DFT results

LaPd (space group Cmcm, No. 63); r2SCAN; net magnetization 0.00 μB per atom
Zn2Ga3AlO8 (space group R-3m, No. 166); SevenNet-l3i5+D3(BJ) (machine-learned potential); E_f -2.05 eV atom⁻¹
Cs2HgSn3Se8 (space group P212121, No. 19); r2SCAN; mean atomic volume 35.4 Å3/atom; vs measured: volume = 33.20 Å³/atom (293 K, diffraction)
Sc3Au2Ag (space group P4/mmm, No. 123); r2SCAN; density of states within about 0.2 eV of the Fermi energy 0.648 states/eV per atom
MgZnGa6 (space group P4/mmm, No. 123); r2SCAN; PDOS(EF) of zinc 3d orbitals per eV per atom of Zn 0.017; PDOS(EF) of gallium 4s orbitals per eV per atom of Ga 0.098; PDOS(EF) of gallium 4p orbitals per eV per atom of Ga 0.21
SrPdAuAs2 (space group P4/nmm, No. 129); r2SCAN; stiffness coefficient c11 127 GPa; stiffness coefficient c12 62.9 GPa; stiffness coefficient c13 72.0 GPa; stiffness coefficient c33 139 GPa; stiffness coefficient c44 29.3 GPa; stiffness coefficient c66 16.4 GPa
TaMo (space group Imma, No. 74); LDA; calculated VBM–CBM gap 0.00 eV
Li2B10H10 (space group P6422); r2SCAN (remark: signs depend on the cell's orientation); linear electrooptic coefficient r41 (electronic only) 0.00 pm/V
Na2NpI6 (space group R-3, No. 148); r2SCAN+rVV10 shifted to the HSE06 gap; refractive index extrapolated to infinite wavelength 2.05; ε∞ 4.22; optical constant n at 589 nm 2.22; birefringence Δn at long wavelengths 0.012; optical anisotropy Δn (589 nm) 0.022; lowest photon energy with direct absorption coefficient α_dir ≥ 1 μm⁻¹ 2.42 eV
PtInSi (space group P4/nmm, No. 129); r2SCAN; reflectance dip wavelength 550 nm; reflectance at the dip minimum 44 %
Cu6SnGe (space group P-6m2, No. 187); r2SCAN; interband contribution to ε2 at 0.5 eV 88; interband contribution to ε2 at 0.75 eV 40; interband contribution to ε2 at 1 eV 16; interband contribution to ε2 at 1.25 eV 8.7; interband contribution to ε2 at 1.5 eV 13; interband contribution to ε2 at 2 eV 26
Ag2Zn3SiAs4 (space group P1); r2SCAN+rVV10; mass density 5.96 g/cc; formation energy with respect to competing phases 63 meV/atom; crystal binding energy relative to isolated atoms 2.97 eV atom⁻¹; density of states at the Fermi level 0.12 per eV per atom
Mg5Pd4Al (space group P4/mmm, No. 123); r2SCAN; bulk elastic modulus 90 GPa
BaRhCu2 (space group R3m, No. 160); r2SCAN; absorption cross section per unit volume of a small sphere in water from 400 to 700 nm 19 μm²/μm³; absorption cross section per unit volume of a small sphere in water from 700 to 1350 nm 5.9 μm²/μm³
largely disordered MgSr on amorphous ZrO2 with 7 O/nm² between them; r2SCAN with HSE06 band edges (remark: a learned potential made the glass; doubtful); Schottky barrier Φp 4.378 eV
SrY3Ge4 (space group Pmmn); r2SCAN; net magnetization 0.00 μB per atom
Sr2MnZrS5 (space group Cmc21, No. 36); r2SCAN; spontaneous polarisation 29.8 μC cm⁻²; upper-bound estimate of the polarization reversal barrier Eb 41.0 meV/atom; upper bound to the double-well depth of the polar distortion 41.0 meV/atom; upper bound on the ideal switching field 45.5 MV/cm; energy of the nonpolar reference structure relative to the polar phase 41.0 meV/atom
Ra2FeThO6 (space group Fm-3m, No. 225); r2SCAN+U; net magnetization 0.40 μB per atom
La6Co2Pd (space group P-31m); r2SCAN+rVV10; E_f -0.09 eV atom⁻¹
kesterite Ag2ZnSnTe4, N atom occupying a Te lattice site; DD-RSH-CAM; acceptor ionization energy (0/-) 0.04 eV; (0/-) level's depth below the conduction band minimum 1.04 eV
C8H11N3O4 (space group P21, No. 4); r2SCAN+rVV10; E_f -0.45 eV atom⁻¹
Hg2MgSTe2 (space group I-4m2); optPBE-vdW (remark: without LO-TO splitting); highest phonon wavenumber at q = 0 (without LO–TO splitting) 262 cm⁻¹
NpOF3 (space group C2/m); r2SCAN+rVV10; hole effective mass along [010] 8.1 m0; mh* (∥ a) 9.3 m0
Rb2TiBr4Cl2 (space group I4/mmm, No. 139); PET-OMAD-S (machine-learned potential); transverse wave speed cT in a polycrystalline solid 1.363 km s⁻¹; θD from the mean sound velocity 145.3 K
Pb2SnGeS5 (space group Cmc21, No. 36); r2SCAN+rVV10; E_f -0.52 eV atom⁻¹
Ba2PdInO6 (space group Fm-3m, No. 225); r2SCAN; Ba 5p orbital occupancy per atom 5.9; band center ε_5p − EF of occupied Ba states -10.33 eV; Pd 4d orbital occupancy per atom 7.7; band center ε_4d − EF of occupied Pd states -4.20 eV; In 5s orbital occupancy per atom 0.5; band center ε_5s − EF of occupied In states -5.92 eV
Ni5As (space group C2/m, No. 12); r2SCAN; Ni 3d orbital occupancy per atom 8.9; band center ε_3d − EF of occupied Ni states -2.11 eV; As 4s orbital occupancy per atom 1.7; band center ε_4s − EF of occupied As states -12.82 eV; As 4p orbital occupancy per atom 3.8; band center ε_4p − EF of occupied As states -5.85 eV
ZnGa2SeS3 (space group P1), electrons; r2SCAN with spin–orbit coupling; thermopower at 300 K for a doping level of 1e+18 cm⁻³ -306 μV K⁻¹; thermopower at 300 K for a doping level of 1e+19 cm⁻³ -130 μV K⁻¹; thermopower at 300 K for a doping level of 1e+20 cm⁻³ -36 μV K⁻¹
SrAg5 (space group P6/mmm, No. 191); vdW-DF2 (remark: without LO-TO splitting); highest phonon wavenumber at q = 0 (without LO–TO splitting) 156 cm⁻¹
La3CuGa3 (space group C2/m); r2SCAN; PDOS(EF) of lanthanum 5d orbitals per eV per atom of La 0.61; PDOS(EF) of lanthanum 4f orbitals per eV per atom of La 0.074; PDOS(EF) of copper 3d orbitals per eV per atom of Cu 0.099; PDOS(EF) of gallium 4s orbitals per eV per atom of Ga 0.013; PDOS(EF) of gallium 4p orbitals per eV per atom of Ga 0.46
MgHgS2 (space group R-3m, No. 166); r2SCAN; mass density 4.97 g/cc; formation energy with respect to competing phases 68 meV/atom; crystal binding energy relative to isolated atoms 2.91 eV atom⁻¹
ScHfNiIr (space group F-43m, No. 216); r2SCAN; real part of the dielectric function at 633 nm -0.58; ε2 at 633 nm 10